Ga3Ir (P42/mnm, 16 atoms per cell, powder XRD) by measurement -> unit cell volume 274.5 Å³, or 17.16 Å³ per atom
V2NiO6 (P-1, Z = 3, diffraction) by measurement -> unit cell volume 293.8 Å³, or 10.88 Å³ per atom
AuYb (CsCl type, Pm-3m, 2 atoms per cell, 298 K) by measurement -> unit cell volume 45.25 Å³, or 22.62 Å³ per atom
TbNi2B2C (I4/mmm, Z = 2, 300 K) by measurement -> unit cell volume 131.9 Å³, or 10.99 Å³ per atom
CaSi2 (C12 (CaSi2 type), R-3m, 18 atoms per cell, hexagonal axes) by measurement -> unit cell volume 396.3 Å³, or 22.02 Å³ per atom
Na2Sn(OH)6 (hexagonal, R-3, hexagonal axes, 45 atoms per cell, single crystal) by measurement -> unit cell volume 434.1 Å³, or 9.65 Å³ per atom
Ni2Lu (C15 Cu2Mg type, Fd-3m, Z = 8) by measurement -> unit cell volume 355.3 Å³, or 14.81 Å³ per atom
SiO2 (P3221, Z = 3, single crystal, 295 K, single-crystal X-ray diffraction) by measurement -> unit cell volume 113.2 Å³, or 12.58 Å³ per atom
Cu2HgSnS4 (stannite, I-42m, Z = 2, 300 K) by measurement -> unit cell volume 338 Å³, or 21.12 Å³ per atom
CaBe2Ge2 (CaBe2Ge2 type, P4/nmm, 10 atoms per cell, X-ray diffraction) by measurement -> unit cell volume 160.3 Å³, or 16.03 Å³ per atom
(NH4)2NaFeF6 (cubic elpasolite, Fm-3m, 72 atoms per cell) by measurement -> unit cell volume 610.7 Å³, or 8.48 Å³ per atom
HoMnO3 (hexagonal, P63cm, 30 atoms per cell, polycrystal, 298 K, X-ray diffraction) by measurement -> unit cell volume 371.7 Å³, or 12.39 Å³ per atom
LiSrGaF6 (LiCaAlF6 type, P-31c, 18 atoms per cell) by measurement -> unit cell volume 238.6 Å³, or 13.25 Å³ per atom
LiSeCN (Pnma, 16 atoms per cell, single crystal, single-crystal X-ray diffraction) by measurement -> unit cell volume 270.6 Å³, or 16.91 Å³ per atom
K3SbO3 (P213, Z = 4, 293 K, diffraction) by measurement -> unit cell volume 582.6 Å³, or 20.81 Å³ per atom
CsTbP4O12 (P21, Z = 2, diffraction) by measurement -> unit cell volume 545.6 Å³, or 15.16 Å³ per atom
CdI2 (P3m1, 27 atoms per cell, diffraction) by measurement -> unit cell volume 957.7 Å³, or 35.47 Å³ per atom
Mg3As2 (Ia-3, 80 atoms per cell, diffraction) by measurement -> unit cell volume 1875 Å³, or 23.43 Å³ per atom
C12H8O2S (P21, 46 atoms per cell, 123 K, diffraction) by measurement -> unit cell volume 510.2 Å³, or 11.09 Å³ per atom
TmFe2B2 (I4/mmm, Z = 2) by measurement -> unit cell volume 114.9 Å³, or 11.49 Å³ per atom
MoH12C2S4N2 (Pnma, 84 atoms per cell, 170 K, diffraction) by measurement -> unit cell volume 1038 Å³, or 12.35 Å³ per atom
ZnO (zinc blende, F-43m, Z = 4) by measurement -> unit cell volume 88.9 Å³, or 11.11 Å³ per atom
CuInSe2 (chalcopyrite, I-42d, Z = 4, 300 K, X-ray diffraction) by measurement -> unit cell volume 388.5 Å³, or 24.28 Å³ per atom
ScFe2 (MgNi2 type (C36), P63/mmc, 24 atoms per cell) by measurement -> unit cell volume 349 Å³, or 14.54 Å³ per atom